First-principles data

When Pt3Te4(0001)/YF3(101) is calculated with r2SCAN+rVV10 with HSE06 band edges (remark: this method failed a lab check: a barrier's change between two metals on one substrate), the n-type Schottky barrier height is 4.45 eV and the p-type Schottky barrier height is 5.87 eV.
When orthorhombic SrBiCuS3 (No. 62) is calculated with r²SCAN, the band center of the strongest IR absorption is 132 cm⁻¹, the I_IR of the strongest band is 737 km/mol, the combined IR intensity of all vibrational modes is 2865 km/mol and the maximum polar-mode LO frequency ω_LO is 299 cm⁻¹.
When Y4RhGa3 (Pmm2) is calculated with r²SCAN, the product of resistivity and electron mean free path along the least favourable axis is 61.7 ×10⁻¹⁶ Ω m² and the charge-current spin polarization P_j is 1 %.
When tetragonal AgAlSnTe4 (No. 82) is calculated with r²SCAN, the n (E ⊥ c) is 3.089 and the refractive index n_c (E ∥ c) is 3.129.
We ran r²SCAN on tetragonal MgGa2Ge (No. 123) and found that its number of electrons in occupied 4p states per Ge atom is 2.9 and its DOS-weighted average of E − E_F over occupied Ge 4p states is -3.39 eV.
When TiSiS (P4/nmm) is calculated with r²SCAN, the incompressibility is 137 GPa.
When tetragonal ordered AlSb0.5P0.5 (No. 115) is calculated with HSEsol, the formation energy is -0.41 eV per atom.
When AlB2-type ZrB2 ([1-100] axis strained uniaxially by -3%) is calculated with SCAN, the volume per atom is 10.0 Å3/atom. Experiment gives unstrained ZrB2 (P6/mmm) a volume of 10.18 Å³/atom (diffraction).
When TmPdSn (P-62m) is calculated with r²SCAN (remark: without LO-TO splitting), the maximum zone-center phonon frequency (no LO-TO splitting) is 190 cm⁻¹.
We ran r²SCAN on rhombohedral La2MgPtO6 (No. 148) and found that its abs(C_Q) for Mg is 1.82 MHz, its highest-frequency Mg NQR line is 0.547 MHz, its electric field gradient V_zz at O is 10.4 ×10²¹ V/m², its O-site field-gradient asymmetry parameter is 0.19, its abs(C_Q) for O is 6.45 MHz and its highest-frequency O NQR line is 1.92 MHz.
We ran r²SCAN on a neutral Nb vacancy in Nb5Ge3 (I4/mcm) (site 4c at 0 0 0, Nb-rich) and found that its energy of formation is 1.98 eV.
When triclinic FePa(PO4)2 (No. 2) is calculated with r2SCAN+U, the electric field gradient V_zz at Fe is 21.3 ×10²¹ V/m², the Fe-site field-gradient asymmetry parameter is 0.46, the electric field gradient V_zz at P is -0.88 ×10²¹ V/m² and the P-site field-gradient asymmetry parameter is 0.19.
We ran GGA-PBEsol on tetragonal ordered In0.4Al0.6N (No. 119) and found that its lowest Γ-point phonon frequency excluding acoustic modes (imaginary reported as negative) is 91.57 cm⁻¹, its directionally averaged lattice thermal conductivity κ_L at 300 K is 80.85 W m⁻¹ K⁻¹, its in-plane (⊥ c) lattice thermal conductivity at 300 K is 101.1 W m⁻¹ K⁻¹ and its lattice thermal conductivity (κ_xx + κ_yy + κ_zz)/3 at 300 K with one isotope per element is 81.47 W m⁻¹ K⁻¹.
We ran r2SCAN+rVV10 on an α-W(110)/KTbS2(0001) junction (remark: this method failed a lab check: work of separation) and found that its work of interfacial separation is 0.37 J/m2.
We ran r²SCAN on rhombohedral Ca4Th3UN8 (No. 166) and found that its bare plasma frequency ω_pl is 1.70 eV, its square root of the mean-square Fermi velocity is 2.46 ×10⁵ m/s, its figure of merit ρ_0λ is 48.0 ×10⁻¹⁶ Ω m², its ω_p,min is 1.48 eV, its ω_p,max is 2.07 eV and its electrical resistivity times electron mean free path (ρ·λ) for transport along the best axis is 35.3 ×10⁻¹⁶ Ω m².
We ran r2SCAN+rVV10 on a Sc3InN(100)/Mg2NF(001) junction and found that its shortest film–substrate distance is 2.14 Å and its interface dipole (ID) is 1.40 eV.
We ran r2SCAN+rVV10 on ML GaSe in contact with Ga(010) and found that its unrelaxed W_sep is 0.292 J/m2, its sheet-to-surface distance is 3.23 Å and its WF of the contact is 4.76 eV.
We ran r²SCAN on orthorhombic La2PdCu3 (No. 25) and found that its formation energy is -0.38 eV per atom.
When cubic ScHfFeCo (No. 216) is calculated with r²SCAN, the unscreened plasma energy of the conduction electrons is 3.65 eV, the first (lowest) plasmon energy is 15.29 eV, the solar-weighted absorptance of an optically thick sample is 46 %, the light transmittance τ_v of a 10 nm layer is 26 % and the mean imaginary part of the interband dielectric function from 800 to 2500 nm is 29.
We ran LDA on cubic antiperovskite Ca3SnO and found that its volume per atom is 20.8 Å3/atom. As measured, it has a volume of 22.59 Å³/atom (diffraction).
When MnP-type PdSi (No. 62) ((001) in-plane biaxial strain of -1%) is calculated with optB88-vdW, the volume per atom is 15.2 Å3/atom. Measurements on unstrained PdSi (Pnma) find a volume of 14.51 Å³/atom (diffraction).
We ran HSE06 on an As atom occupying a P lattice site (As_P) in tetragonal SrRh2P2 (No. 139) (on 1 of 10 sublattice sites) and found that its density of states within about 0.4 eV of the Fermi energy is 0.450 states/eV per atom.
When tetragonal UO3 (No. 141) is calculated with r²SCAN, the G is 40 GPa and the Young's modulus is 103 GPa.
We ran r²SCAN on amorphous Mo58Ti16P14Nb12 (remark: a learned potential made the glass) and found that its harmonic lattice specific heat C_V at 500 K is 0.307 J g⁻¹ K⁻¹ and its harmonic lattice specific heat C_V at 600 K is 0.310 J g⁻¹ K⁻¹.
When a N atom occupying an O lattice site (N_O) in rhombohedral CaZr(SO4)3 (No. 161) (18b (0.19, 0.45, 0.32)) is calculated with r2SCAN with HSE06 band edges, the free-to-bound emission linewidth at 300 K (electron capture in charge state 0) is 0.88 eV.
When orthorhombic Co2PtCu2 (No. 51) is calculated with r²SCAN, the volume per atom is 12.1 Å3/atom.
When monoclinic Cr2F5 (No. 15) is calculated with r2SCAN+U, the one-dimensional r.m.s. amplitude of vibration of chromium atoms at 298 K is 0.086 Å and the one-dimensional r.m.s. amplitude of vibration of fluorine atoms at 298 K is 0.122 Å.
When tetragonal Ca2Au4Ga3Ge (No. 115) is calculated with r²SCAN, the ε″ (interband, 0.5 eV) is 74, the ε″ (interband, 0.75 eV) is 60, the ε″ (interband, 1 eV) is 42, the ε″ (interband, 1.25 eV) is 32, the ε″ (interband, 1.5 eV) is 24 and the ε″ (interband, 2 eV) is 13.
When BaYAgTe2Se (Cmcm) (at 600 K) is calculated with r2SCAN+rVV10, the a-axis κ_ph within one 100 nm crystallite is 0.96 W m⁻¹ K⁻¹, the intragrain lattice thermal conductivity along b for a grain size of 100 nm is 0.55 W m⁻¹ K⁻¹ and the lattice thermal conductivity along the c axis within a single 100 nm grain is 0.79 W m⁻¹ K⁻¹.
When La2ScPd4Sb3 (P-4m2) is calculated with r²SCAN, the Pd–Sb nearest-neighbor distance is 2.62 Å, the Sc–Pd nearest-neighbor distance is 2.72 Å and the La–Sb nearest-neighbor distance is 3.33 Å.
When hexagonal KGaAl2SnP4 (No. 186) (temperature: 300) is calculated with Boltzmann equation in the hybrid HSE06, the average lattice thermal conductivity at 300 K from the Boltzmann transport equation (HSE06) is 11.09 W m⁻¹ K⁻¹, the lattice thermal conductivity along the least conductive direction at 300 K (BTE, HSE06) is 1.81 W m⁻¹ K⁻¹, the anisotropy factor κ_lat(max)/κ_lat(min) at T = 300 K from the BTE with the HSE06 hybrid functional is 8.70, the average phonon broadening relative to mode frequency at 300 K from the BTE with the HSE06 hybrid functional is 0.63 % and the coherence fraction κ_C/κ_L at 300 K (HSE06, BTE) is 0.73 %.
When TaV5C3 (C2/m) is calculated with r²SCAN, the ε″ (interband, 0.5 eV) is 61, the ε″ (interband, 0.75 eV) is 40, the ε″ (interband, 1 eV) is 35, the ε″ (interband, 1.25 eV) is 32, the ε″ (interband, 1.5 eV) is 26 and the ε″ (interband, 2 eV) is 21.